Calculated properties

[GGA-PBEsol] rock salt lead selenide (PbSe) (No. 225): molar heat capacity at constant pressure and 300 K = 51.06 J/(mol K), absolute entropy at 298.15 K = 101.56 J/(mol K); vs experimental value: heat capacity = 48.6 J/(mol K) (300 K), standard entropy = 24.5 cal/(mol K) (NaCl type, 298 K)
[PET-MAD, harmonic (on a structure that the potential relaxed and DFT didn't)] CH9P2O2N (No. 1): ω_upper/ω_lower of the lowest phonon gap (MLIP, 1 if none) = 1.29, zero-point vibrational energy (ZPVE) from a machine-learning interatomic potential = 206.9 meV atom⁻¹, MLIP vibrational entropy S_vib at 298 K = 206 J/(mol K), harmonic heat capacity at 298 K by a learned potential = 152 J/(mol K)
[PBEsol, harmonic] K2HgSnTe4 (No. 121): PBEsol first phonon gap edge ratio (upper/lower, 1 if gapless) = 1.27, zero-point vibrational energy calculated with PBEsol = 16.7 meV atom⁻¹, vibrational entropy at 298 K (PBEsol) = 399.2 J/(mol K)
[PET-OMat, harmonic, at constant volume, on a structure that the potential relaxed and DFT didn't] GdFe2H6 (No. 225), element: H: harmonic heat capacity at 298 K by a learned potential = 126.0 J/(mol K)
[PET-OMAD-S (machine-learned potential)] YNi2Si2 (I4/mmm): lowest Γ-point phonon frequency excluding acoustic modes (imaginary reported as negative) = 129.0 cm^-1, directionally averaged linear coefficient of thermal expansion (CTE) at 300 K = 9.481 ppm/°C, average Grüneisen parameter at 300 K = 1.542, molar heat capacity at constant pressure and 300 K = 112.65 J/(mol K), absolute entropy at 298.15 K = 134.30 J/(mol K)
[PBEsol, harmonic, at constant volume] PbGeTeO6 (No. 149): harmonic lattice specific heat at 298 K computed with the PBEsol functional = 169.2 J/(mol K)
[DFT-LDA] Cs2HF (No. 123): directionally averaged linear coefficient of thermal expansion (CTE) at 300 K = 29.07 ppm/°C, average Grüneisen parameter at 300 K = 1.365, molar heat capacity at constant pressure and 300 K = 88.32 J/(mol K), absolute entropy at 298.15 K = 160.32 J/(mol K)
[r2SCAN, harmonic, at constant volume] RbBaBi (Pnma), element: Ba: constant-volume heat capacity at 298 K (r2SCAN, harmonic approximation) = 74.1 J/(mol K)
[harmonic phonons (r2SCAN+U, with PBEsol+U's Born charges)] Li6NiCo2O6F3 (No. 2): average vibrational frequency from r2SCAN with a Hubbard U correction = 389 cm^-1, highest r2SCAN+U phonon frequency = 693 cm^-1, phonon zero-point energy EZP from r2SCAN with a Hubbard U correction = 72.3 meV atom⁻¹, phonon heat capacity at 298 K in the harmonic approximation (r2SCAN+U) = 333 J/(mol K)
[PET-OMAD-S (machine-learned potential)] C (carbon) (No. 227), at 8 gigapascals: directionally averaged linear coefficient of thermal expansion (CTE) at 300 K = 1.264 ppm/°C, average Grüneisen parameter at 300 K = 0.909, molar heat capacity at constant pressure and 300 K = 6.315 J/(mol K), absolute entropy at 298.15 K = 2.417 J/(mol K); vs experimental value: C (diamond, Fd-3m) at ambient pressure: linear thermal expansion coefficient = 1 10⁻⁶/K (298 K), Grüneisen parameter = 1.1 (298 K, from expansion), heat capacity = 6.113 J/(mol K) (298 K), standard entropy = 2.38 J/(mol K) (298.15 K)
[PET-OMat, anharmonic (SCPH), at 300 K, on a structure that the potential relaxed and DFT didn't] LaMgGeH (No. 129), temperature: 300: mean atomic volume at 300 K by SCPH with a machine-learned force field (MLFF) = 19.37 Å³ per atom, S_vib (300 K, SCPH, MLIP) = 108.4 J/(mol K)
[a learned potential, harmonic, on a structure that the potential relaxed and DFT didn't] Ti2O (dititanium oxide) (No. 58): ω_upper/ω_lower of the lowest phonon gap (MLIP, 1 if none) = 1.17, zero-point vibrational energy (ZPVE) from a machine-learning interatomic potential = 61.7 meV atom⁻¹, MLIP vibrational entropy S_vib at 298 K = 53.7 J/(mol K)
[GGA-PBEsol] Zn3HgSe4 (No. 215): directionally averaged linear coefficient of thermal expansion (CTE) at 300 K = 6.642 ppm/°C, average Grüneisen parameter at 300 K = 0.741, molar heat capacity at constant pressure and 300 K = 191.52 J/(mol K), absolute entropy at 298.15 K = 316.32 J/(mol K)
[GGA-PBEsol] face-centered cubic lead (Pb): directionally averaged linear coefficient of thermal expansion (CTE) at 300 K = 23.18 ppm/°C, average Grüneisen parameter at 300 K = 2.359, molar heat capacity at constant pressure and 300 K = 26.41 J/(mol K), absolute entropy at 298.15 K = 62.52 J/(mol K); vs experimental value: linear thermal expansion coefficient = 29 10⁻⁶/K (at STP), Grüneisen parameter = 2.73 (fcc), heat capacity = 26.9 J/(mol K) (face-centered cubic), standard entropy = 64.8 J/(mol K) (fcc, 298 K)
[GGA-PBEsol] zinc-blende CdS (F-43m): average Grüneisen parameter at 300 K = 0.416, molar heat capacity at constant pressure and 300 K = 46.32 J/(mol K), absolute entropy at 298.15 K = 72.66 J/(mol K); vs experimental value: CdS (P63mc): Grüneisen parameter = 0.61 (298 K), heat capacity = 48.7 J/(mol K) (298 K); CdS (wurtzite, P63mc): standard entropy = 71 J/(mol K) (298 K)
[PET-OMat, harmonic (on a structure that the potential relaxed and DFT didn't)] CeYSc2O6 (No. 31): ω_upper/ω_lower of the lowest phonon gap (MLIP, 1 if none) = 1, zero-point vibrational energy (ZPVE) from a machine-learning interatomic potential = 56.3 meV atom⁻¹, MLIP vibrational entropy S_vib at 298 K = 216 J/(mol K), harmonic heat capacity at 298 K by a learned potential = 205 J/(mol K)
[GGA-PBEsol] Hf4CN3 (No. 221): directionally averaged linear coefficient of thermal expansion (CTE) at 300 K = 5.785 ppm/°C, average Grüneisen parameter at 300 K = 1.761, molar heat capacity at constant pressure and 300 K = 157.36 J/(mol K), absolute entropy at 298.15 K = 167.36 J/(mol K)
[GGA-PBEsol] ScAl3N4 (Cm): directionally averaged linear coefficient of thermal expansion (CTE) at 300 K = 3.150 ppm/°C, average Grüneisen parameter at 300 K = 0.704, molar heat capacity at constant pressure and 300 K = 131.12 J/(mol K), absolute entropy at 298.15 K = 98.16 J/(mol K)
[a learned potential, quasi-harmonic to first order, at constant pressure, on a structure that the potential relaxed and DFT didn't] La7Lu (No. 225): molar heat capacity Cp at 300 K using a machine-learning force field = 198.4 J/(mol K)
[r2SCAN+rVV10, harmonic] Sb2TeI2O15 (R3c), element: Sb: band-edge frequency ratio f_upper/f_lower of the first phononic bandgap calculated with r2SCAN (1 if no gap exists) = 1.2, vibrational zero-point energy at the r²SCAN level = 77.8 meV atom⁻¹, DFT (r2SCAN) vibrational entropy at T = 298 K = 314 J/(mol K), Sb phonon band center from r2SCAN = 237 cm^-1, Sb-sublattice mean force constant at the r2SCAN level = 544 N/m, one-dimensional root-mean-square displacement of antimony at 0 K from r2SCAN = 0.028 Å
[GGA-PBEsol] Rb3KH4 (No. 221) (remark: doubtful): directionally averaged linear coefficient of thermal expansion (CTE) at 300 K = 38.70 ppm/°C, average Grüneisen parameter at 300 K = 1.173, molar heat capacity at constant pressure and 300 K = 162.32 J/(mol K), absolute entropy at 298.15 K = 241.84 J/(mol K)
[GGA-PBEsol] wulfenite (lead molybdate) (PbMoO4): directionally averaged linear coefficient of thermal expansion (CTE) at 300 K = 15.84 ppm/°C, average Grüneisen parameter at 300 K = 1.580, molar heat capacity at constant pressure and 300 K = 120.72 J/(mol K), absolute entropy at 298.15 K = 159.30 J/(mol K); vs experimental value: linear thermal expansion coefficient = 18.7 10⁻⁶/K (powder, 298 to 1173 K, high-temperature X-ray diffraction), Grüneisen parameter = 1.393 (298 K, Hill average from single-crystal elastic constants, ultrasonic pulse), heat capacity = 119 J/(mol K) (tetragonal, single crystal), standard entropy = 161.5 J/(mol K) (298.15 K, calorimetry 4.3-320 K)
[a learned potential, harmonic, at constant volume, on a structure that the potential relaxed and DFT didn't] Ba7CaNd4Zn24 (No. 8): harmonic heat capacity at 298 K by a learned potential = 878 J/(mol K)
[r2SCAN, harmonic] RhIrCuSn (No. 216), element: Sn: band-edge frequency ratio f_upper/f_lower of the first phononic bandgap calculated with r2SCAN (1 if no gap exists) = 1, vibrational zero-point energy at the r²SCAN level = 27.8 meV atom⁻¹, DFT (r2SCAN) vibrational entropy at T = 298 K = 142.4 J/(mol K), Sn phonon band center from r2SCAN = 168 cm^-1, Sn-sublattice mean force constant at the r2SCAN level = 220 N/m, one-dimensional root-mean-square displacement of tin at 0 K from r2SCAN = 0.0322 Å